NbHTeS [R3m] / r2SCAN+rVV10 / hull distance 8 meV/atom / cohesive energy 4.44 eV per atom / mass per unit volume 5.95 g/cm^3 / formation energy with SOC -0.766 eV per atom
Cs2SrZn2Se3S [Cm] / DFT-PBEsol / arithmetic mean of the Voigt and Reuss shear moduli 15.42 GPa / isotropic Young's modulus in the Voigt–Reuss–Hill (VRH) scheme 38.07 GPa / max. Γ phonon freq. (computed cell) 249.0 cm-1 / ΔH_mix relative to Cs2SrZn2Se4 (C2/m) and Cs2SrZn2S4 (C2/m) 8.577 meV/atom / isotropic Poisson ratio (VRH) 0.234 / longitudinal sound speed in the polycrystalline material 3.065 km/s
C13H13N5O [P-1] / r2SCAN+rVV10 / formation energy per atom -0.09 eV per atom
LiZnP3O9 [P2_12_12_1] / DFT-r2SCAN / V_zz at the Li nucleus 0.11 ×10²¹ V/m² / EFG asymmetry parameter η at the Li site 0.59 / size of the Li NMR quadrupolar coupling C_Q 0.106 MHz / highest NQR transition frequency for Li 0.056 MHz / V_zz at the Zn nucleus -1.36 ×10²¹ V/m² / EFG asymmetry parameter η at the Zn site 0.83
strontium lead copper oxide (SrPbCu4O4) [P2/c] / r2SCAN+U / V/N 15.2 A^3/atom
BaFe3(PO4)3 [Imma] / r2SCAN+U / average vibrational frequency of the barium atoms 103 cm-1 / average vibrational frequency of the iron atoms 215 cm-1 / average vibrational frequency of the phosphorus atoms 636 cm-1 / average vibrational frequency of the oxygen atoms 505 cm-1
Bi3Te2Se2 [R-3m], (0001) facet / r2SCAN+rVV10 / electron work function 4.32 eV
Pd3AuSn2 [Pmc21] / DFT-r2SCAN / imaginary part of the interband dielectric function at 3 eV 9.4 / imaginary part of the interband dielectric function at 5 eV 7.6
rubidium rhenium chloride (Rb2ReCl6) [Fm-3m] / DFT-r2SCAN (remark: not the ground state) / cell parameter a 10.04 angstrom; vs experiment: a = 9.868 Å (5 K, powder X-ray diffraction)
Li4Be3(PO4)3Cl [P-43n], mobile holes (h⁺) / r2SCAN+SOC (remark: The holes are so heavy that they may hop rather than move in bands, which the calculation assumes) / (PF/τ)_max (300 K) 11 ×10¹⁰ W/(m K² s) / (PF/τ)_max (600 K) 12 ×10¹⁰ W/(m K² s) / (PF/τ)_max (900 K) 11 ×10¹⁰ W/(m K² s)
zinc gold fluoride (ZnAuF6) [P2_1/c] / DFT-r2SCAN / vibrational free energy F_vib at T = 50 K 48 meV/atom / vibrational free energy F_vib at T = 100 K 45 meV/atom / vibrational free energy F_vib at T = 200 K 31 meV/atom / vibrational free energy F_vib at T = 298 K 8 meV/atom / vibrational free energy F_vib at T = 600 K -103 meV/atom / vibrational free energy F_vib at T = 1000 K -307 meV/atom
Ga4SbAs3 [P-43m], Sb vacancy / r2SCAN+rVV10 with HSE06 band edges (remark: further charges may be stable) / zero-phonon line for hole capture in charge state 0 0.42 eV / E_rel (h⁺ capture at q = 0) 0.44 eV / mean phonon energy ħω for hole capture at q = 0 13 meV / lower bound on the electron–phonon coupling strength (Huang–Rhys S) for hole capture at defect charge 0 35.2 / ΔE_b (classical, nonradiative hole capture, q = 0) 0.00 eV
K2Pb(BO3)2 [R-3m] / DFT-r2SCAN / 3p-projected electron count per K site in the occupied bands 6.0 / occupied K 3p band center relative to the valence band maximum -11.79 eV / 6s-projected electron count per Pb site in the occupied bands 0.8 / occupied Pb 6s band center relative to the valence band maximum -8.48 eV / 6p-projected electron count per Pb site in the occupied bands 1.0 / occupied Pb 6p band center relative to the valence band maximum -5.03 eV
gadolinium zirconium oxide (Gd2ZrO5) [Cmcm] / DFT-HSE06 / high-frequency dielectric constant 3.56 / lowest zone-center optical phonon frequency 83 cm-1 / highest optical phonon frequency for q → 0 including the nonanalytic term 758 cm-1
silver magnesium copper selenide (AgMgCuSe2) [P2/c] / DFT-PBEsol / m_e* 0.31 m₀
CsBaVO4 [Pnma] / DFT-r2SCAN / compression modulus 50 GPa
SnSi6C7 [Imm2] / DFT-HSE06 / calculated direct gap E_g,dir 1.756 eV
ordered Zr0.75Ti0.25 [Imm2] / DFT-r2SCAN / bulk resistivity times mean free path along the axis where the product is largest 14.6 ×10⁻¹⁶ Ω m²
barium lanthanum indium oxide (BaLa2In2O7) [P4_2/mnm] / DFT-r2SCAN / energy separation ΔE to the next valence band 0.00 eV
Li2C2O4 (dilithium oxalate) [P2_1/c] / r2SCAN shifted to the HSE06 gap / RI (long-wavelength limit) 1.62 / high-frequency dielectric constant 2.63 / 589 nm refractive index 1.64 / long-wavelength refractive-index anisotropy 0.308 / birefringence at a wavelength of 589 nm 0.327 / ν_d 48
Na2Ho2B2TeO10 [P2_1/c], absolute temperature 600 K / DFT-r2SCAN / lattice thermal conductivity along the a axis 1.5 W m⁻¹ K⁻¹ / phonon thermal conductivity along b 2.0 W m⁻¹ K⁻¹ / lattice part of the thermal conductivity along c 2.3 W m⁻¹ K⁻¹
rubidium sodium plutonium bromide (RbNaPuBr6) [P-31c] / DFT-HSE06 / calculated bandgap 2.27 eV
ZrTaC [P3m1] / DFT-r2SCAN / V/N 15.3 A^3/atom
Ag3PSe4 [Pmn2_1], -1.5% equibiaxial strain in (001) / DFT-PBEsol / hole effective mass (harmonic mean over directions) 0.749 m₀ / E_strained − E_unstrained 2.927 meV/atom / average of the two in-plane principal stresses (tension taken as positive) -1.305 GPa
S [I4/mmm], at 1 GPa / optPBE-vdW (remark: without LO-TO splitting) / highest optical phonon frequency at Γ 702 cm-1; vs experiment: S (orthorhombic (rhombic), Fddd) at ambient pressure: highest zone-centre phonon = 473 cm⁻¹ (polycrystal, 300 K, Raman-active Ag internal mode, Raman scattering)
high-temperature clinoenstatite (magnesium metasilicate) [C2/c] / DFT-r2SCAN / pressure shift rate of the highest-frequency vibrational mode 6.6 cm-1/GPa / mode gamma of the highest-energy phonon 0.72 / minimum of −∂ln ω_i/∂ln V over modes with ω_i ≥ 50 cm-1 -0.5 / bulk modulus 118 GPa; vs experiment: bulk modulus = 104 GPa (clinoenstatite HP-C2/c, high-pressure phase)
Mg2GeO4 (magnesium orthogermanate) [Fd-3m], Li-for-Mg substitution / r2SCAN with HSE06 band edges (remark: further charges may be stable) / emission FWHM at 300 K for electron capture in charge state 0 0.72 eV
TiIr1.5Zn1.5 [Pm-3m], configurationally random alloy / DFT-r2SCAN / energy of mixing -32.0 meV/atom / ΔH_mix/[x(1 − x)] -0.171 eV per shared site / net spin magnetic moment per atom 0.00 Bohr magnetons per atom / mass per unit volume 12.59 g/cm^3 / relative excess volume V^E/V_Vegard -0.7 %
BaHfN2 [P4/nmm] / r2SCAN+rVV10 / mass per unit volume 8.05 g/cm^3 / energy relative to competing phases -111 meV/atom / cohesive energy 6.27 eV per atom
palladium tin ruthenium telluride (Pd2SnRuTe6) [P2/m] / PET-MAD, harmonic, on a structure that the potential relaxed and DFT didn't / minimum optical mode frequency at Γ from a machine-learning force field (MLFF, imaginary modes negative) 19 cm-1 / maximum phonon frequency at Γ from a machine-learned interatomic potential (no NAC) 220 cm-1 / lowest cell-doubling zone-boundary phonon frequency (MLIP, imaginary modes shown as negative) 8 cm-1 / MLIP minimum phonon frequency ω_min (negative if imaginary, otherwise 0) 0 cm-1 / highest phonon wavenumber calculated with a machine-learning force field 222 cm-1 / average vibrational frequency calculated with a machine-learned force field 123 cm-1
ZrGeTe [P4/nmm] / HSE06+SOC / Seebeck coefficient S_c of the undoped material at 300 K -12 μV K⁻¹ / Seebeck coefficient S_c of the undoped material at 600 K -22 μV K⁻¹ / Seebeck coefficient S_c of the undoped material at 900 K -27 μV K⁻¹
Ti4ZnInN2 [P-6m2], -3% uniaxial strain along [1-100] / BLYP / calculated bandgap 0.00 eV